Simulation summary

r²SCAN predicts that SrCa2O3 (P-3m1) has an ω_max of 536 cm-1, a highest LO phonon frequency at Γ of 536 cm-1, a mean phonon frequency of 267 cm-1, a TD derived from the average phonon frequency of 513 K, a largest phonon DOS gap of 0 cm-1 and a zero-point energy correction of 49.7 meV atom⁻¹.
HSE06 with spin–orbit coupling predicts that holes in MgHgZn2Se4 (I-42m) has a thermoelectric power at 600 K and a carrier density of 1e+18 cm⁻³ of 619 uV/K, a thermoelectric power at 600 K and a carrier density of 1e+19 cm⁻³ of 422 uV/K, a thermoelectric power at 600 K and a carrier density of 1e+20 cm⁻³ of 238 uV/K and a thermoelectric power at 600 K and a carrier density of 1e+21 cm⁻³ of 99 uV/K.
r²SCAN predicts that Sr2PN3 (Cmce) has a bulk/shear modulus ratio of 1.71, a speed of longitudinal sound waves of 6.46 km s⁻¹, a shear-wave speed cs of 3.71 km s⁻¹, a mean acoustic wave velocity of 4.12 km s⁻¹, a θD of 503 K and a minimum phonon thermal conductivity of 1.3 W/m-K.
a dielectric-dependent hybrid with spin–orbit coupling gives the interface of SrSnO3 with LaScO3, coherently strained to (001)-oriented BaTiO3 a valence-band offset (SrSnO3 minus LaScO3) of -0.701 eV, a theoretical band gap of SrSnO3 of 4.503 eV and a theoretical band gap of LaScO3 of 6.198 eV.
r²SCAN gives SrSnS3 (C2/m) (remark: without LO-TO splitting) a maximum zone-center phonon frequency (no LO-TO splitting) of 357 cm-1.
r²SCAN gives tetragonal Ga2Pd2Ca (I4/mmm) a volume per atom of 18.7 Å3/atom.
GGA-PBEsol gives rhombohedral Sc2SbSe (R-3m) a lowest q = 0 optical phonon frequency ν_opt (minus sign if imaginary) of 143.7 cm-1, an ab-plane electron-phonon resistivity at 300 K of 29.97 μΩ·cm, a c-axis resistivity due to electron-phonon scattering at 300 K of 38.80 μΩ·cm, an electron-phonon coupling constant λ of 0.395 and an electron MFP at 300 K of 5.233 nm.
r²SCAN+rVV10 shifted to the HSE06 gap gives monoclinic AlIn2SbSe6 (C2/c) a RI (long-wavelength limit) of 2.70, an electronic part of the relative permittivity (εel) of 7.30, a refractive index at 589 nm of 3.12, a long-wavelength refractive-index anisotropy of 0.253, an optical birefringence at 589 nm of 0.457 and an optical absorption edge at 1 μm⁻¹ (direct transitions only) of 2.21 eV.
r²SCAN predicts that TiAl3-type Ga3Hf has a formation energy from the elements of -0.41 eV/atom. In experiments on it, the formation enthalpy is -169.6 kJ/mol (298 K, direct synthesis calorimetry).
DFT-LDA gives cubic BiIrTi (F-43m) a volume per atom of 19.8 Å3/atom.
r²SCAN gives orthorhombic ordered InP0.4Sb0.6 (Imm2) a volumetric mass density of 5.350 g/cm3, an average nearest-neighbor distance ⟨dNN⟩ of 2.648 Å, a unit cell dimension a of 4.445 Å, a b of 22.23 Å, a c-axis lattice parameter of 6.290 Å and a mean P-site bond distance (CN = 4) of 2.597 Å.
r²SCAN predicts that ScCoGa (P63/mmc) has an average on-site plus induced spin moment μs per Co of 0.99 μ_B.
r²SCAN predicts that KN3O4 (P21/c) has an electron DOS effective mass of 18 mₑ, a conduction band effective density of states Nc at 300 K of 1.9e+21 cm^-3, a CB1–CB2 separation of 0.00 eV, a hole eff. mass of 20 mₑ, a hole DOS effective mass of 19 mₑ and a valence band effective density of states Nv at 300 K of 2e+21 cm^-3.
r²SCAN predicts that orthorhombic Ca2BN2F (Pnma) has an occupation n_2p per B atom of 1.5, a DOS-weighted average of E − E_VBM over occupied B 2p states of -3.12 eV, an occupation n_2p per N atom of 4.5, a DOS-weighted average of E − E_VBM over occupied N 2p states of -2.33 eV, an occupation n_2p per F atom of 5.8 and a DOS-weighted average of E − E_VBM over occupied F 2p states of -5.25 eV.
r²SCAN gives tetragonal BiAg3O3 (I41) a bulk/shear modulus ratio of 3.44, a speed of longitudinal sound waves of 3.19 km s⁻¹, a shear-wave speed cs of 1.46 km s⁻¹, a mean acoustic wave velocity of 1.65 km s⁻¹, a θD of 195 K and a minimum phonon thermal conductivity of 0.54 W/m-K.
r²SCAN+rVV10 predicts that KLiUSe3 (Cmcm) has a transport spin polarisation of 100 %.